The first ionization energy is 597 kJ/mol for thulium (Tm), 593 kJ/mol for gadolinium (Gd), 944 kJ/mol for arsenic (As), 684 kJ/mol for molybdenum (Mo), 576 kJ/mol for americium (Am), 496 kJ/mol for sodium (Na), 609 kJ/mol for thorium (Th), 717 kJ/mol for manganese (Mn), 479 kJ/mol for Lr and 760 kJ/mol for cobalt (Co).